First-principles data

We ran PET-OMAD-S (machine-learned potential) on trigonal ZnCdSSe in P3m1 and found that its bulk modulus is 59 GPa.
We ran r²SCAN on tetragonal AlNi4Zr5 in P4/m and found that its bulk modulus is 141 GPa.
When trigonal AlSrSiH in P3m1 is calculated with PET-OMAD-S (machine-learned potential), the bulk modulus is 52 GPa.
We ran PBEsol on cubic Li2S (biaxially strained by +3% in the (110) plane) and found that its bulk modulus is 35 GPa. In experiments on unstrained Li2S (Fm-3m), the bulk modulus is 52 GPa.
We ran GFN1-xTB (tight binding) on Sn2GeSi5 in Cm and found that its bulk modulus is 52 GPa.
When LiOs2Ir2 in P63/mmc is calculated with r²SCAN, the bulk modulus is 226 GPa.
When orthorhombic Ni4AcLaP4 in Cmmm is calculated with r²SCAN, the bulk modulus is 112 GPa.
When hexagonal Zn2Cd2KSb3 in P6_3/mmc is calculated with r2SCAN+rVV10, the bulk modulus is 35 GPa.
When rhombohedral GdLiSe2 in R-3m is calculated with r²SCAN, the bulk modulus is 43 GPa.
When B2 RuGa in Pm-3m is calculated with PW91, the bulk modulus is 203 GPa.
When fluorite-type ScH2 is calculated with PBEsol, the bulk modulus is 103 GPa. Measurements on it find a bulk modulus of 114 GPa.
When hexagonal RuTaNbC in P-6m2 is calculated with PET-MAD-S 1.6 (machine-learned potential), the bulk modulus is 242 GPa.
When Cs2IBr in P4/mmm is calculated with PBEsol, the bulk modulus is 14 GPa.
We ran PBEsol on VRuSi in F-43m and found that its bulk modulus is 199 GPa.
We ran r²SCAN on trigonal Al2ZnRh3 in P-3m1 and found that its bulk modulus is 210 GPa.
We ran r²SCAN on orthorhombic LuSF in Pnma and found that its bulk modulus is 95 GPa.
We ran r²SCAN on Ruddlesden–Popper Sr3V2O7 in I4/mmm and found that its bulk modulus is 159 GPa.
We ran r²SCAN on orthorhombic GaAgMg in Pnma and found that its bulk modulus is 69 GPa.
We ran LDA on cubic BiCsO3 in Pm-3m and found that its bulk modulus is 93 GPa.
We ran PET-OMAD-S (machine-learned potential) on cubic Pt2Sc in Fd-3m and found that its bulk modulus is 187 GPa.
When layered MnLi2O3 in C2/m is calculated with r2SCAN+U, the bulk modulus is 127 GPa.
When α-MgH2 in P4_2/mnm is calculated with PBEsol, the bulk modulus is 52 GPa. Experimentally, it has a bulk modulus of 43 GPa (give or take 2, at room temperature).
We ran r²SCAN on YIrGe in Pnma and found that its bulk modulus is 144 GPa.
We ran r2SCAN+rVV10 on hexagonal ZnCsSb in P6_3/mmc and found that its bulk modulus is 29 GPa.
We ran r²SCAN on tetragonal NiLaSi in I4_1md and found that its bulk modulus is 97 GPa.
We ran PBEsol on TaNb3 in Fm-3m and found that its bulk modulus is 189 GPa.
When Sr2Cr(BO3)2 in C2/m is calculated with r2SCAN+rVV10, the bulk modulus is 102 GPa.
When hexagonal TiB2 is calculated with PET-OMAD-S (machine-learned potential), the bulk modulus is 242 GPa. When TiB2 (P6/mmm) is measured, the bulk modulus is 256 GPa (hexagonal, from single-crystal elastic constants).
We ran r²SCAN on rhombohedral SnInAu4Y2 in R-3m and found that its bulk modulus is 98 GPa.
We ran PBE on orthorhombic Ga3Pt5 in Cmmm and found that its bulk modulus is 189 GPa.
We ran PET-OMAD-S (machine-learned potential) on cubic NbTa3 in Fm-3m and found that its bulk modulus is 169 GPa.
When tetragonal RuMoNb2 in P4/mmm is calculated with PBEsol, the bulk modulus is 245 GPa.